When monoclinic TbNbO₄ is calculated with r²SCAN, quasi-harmonic to first order, at constant pressure, with the electrons' part, if any, the heat capacity at constant pressure at 300 K by r2SCAN is 115.8 J/(mol K). We ran PET-OMAD, quasi-harmonic to first order, at constant pressure (on a structure that the potential relaxed and DFT didn't) on tetragonal Li₄PtH₂F₂ (space group I4/mmm, no. 139) and found that its heat capacity at constant pressure at 300 K by a learned potential is 179.1 J/(mol K). We ran PBEsol, harmonic on tetragonal WGe₂ (space group I4/mmm, no. 139) and found that its top of the phonon spectrum by PBEsol is 270 cm⁻¹, its most imaginary phonon (negative, or 0 if there is none) by PBEsol is 0 cm⁻¹, its lowest optical phonon at Γ (negative if imaginary) by PBEsol is 169 cm⁻¹, its harmonic heat capacity at 298 K by PBEsol is 70.2 J/(mol K), its mean frequency of Ge's vibrations by PBEsol is 193 cm⁻¹ and its root-mean-square displacement of Ge along one axis at 298 K by PBEsol is 0.061 Å. When tetragonal Hf₂TiGeO₈ (space group I4̄, no. 82) is calculated with a learned potential, harmonic, at constant volume, on a structure that the potential relaxed and DFT didn't, the harmonic heat capacity at 298 K by a learned potential is 214 J/(mol K). When ZrSnTe (space group P4/nmm) (element: Te) is calculated with PBEsol, harmonic, the ratio of the lowest phonon gap's upper edge to its lower (1 if there is no gap) by PBEsol is 1, the zero-point energy by PBEsol is 25.5 meV per atom, the vibrational entropy at 298 K by PBEsol is 111.6 J/(mol K), the mean frequency of Te's vibrations by PBEsol is 118 cm⁻¹, the mean force constant of Te by PBEsol is 112 N/m and the root-mean-square displacement of Te along one axis at 0 K by PBEsol is 0.0349 Å. We ran PBEsol, quasi-harmonic to first order, at constant pressure, with the electrons' part, if any on rhombohedral U₄ZrC₃ (space group R3̄m, no. 166) and found that its heat capacity at constant pressure at 300 K by PBEsol is 180.0 J/(mol K). When tetragonal SrPd₂As₂ (space group I4/mmm, no. 139) is calculated with PBEsol with the coupling to phonons, the Sommerfeld coefficient γ is 7.35 mJ/(mol K²). As measured, SrPd2As2 (I4/mmm) has a Sommerfeld coefficient of 6.45 mJ/(mol K²) (at low temperatures, from the normal-state heat capacity, on a single crystal). We ran r²SCAN, harmonic, at constant volume on W2Te3O15 (space group C2/c) and found that its harmonic heat capacity at 298 K by r2SCAN is 360 J/(mol K). We ran r²SCAN+rVV10, harmonic, at constant volume on rhombohedral Cs₂Rb₃AgSb₂ (space group R3̄m, no. 166) and found that its harmonic heat capacity at 298 K by r2SCAN is 197.6 J/(mol K). We ran PET-OMAD-S (machine-learned potential) on chalcopyrite AgGaTe₂ and found that its mean linear thermal expansion coefficient at 300 K is 8.472 10⁻⁶/K, its mean Grüneisen parameter at 300 K is 0.876, its heat capacity at constant pressure at 300 K is 97.24 J/(mol K) and its entropy at 298.15 K is 178.00 J/(mol K). Experiment gives it a linear thermal expansion coefficient of 4.2 10⁻⁶/K and a standard entropy of 186.8 J/(mol K) (298 K, EMF). When Cs3GaTe3 (space group P63/m) is calculated with PBEsol, harmonic, the ratio of the lowest phonon gap's upper edge to its lower (1 if there is no gap) by PBEsol is 1.41, the zero-point energy by PBEsol is 13.9 meV per atom and the vibrational entropy at 298 K by PBEsol is 401.8 J/(mol K). When double perovskite NaBa₂IO₆ is calculated with PBEsol, quasi-harmonic to first order, at constant pressure, with the electrons' part, if any, the heat capacity at constant pressure at 300 K by PBEsol is 210 J/(mol K).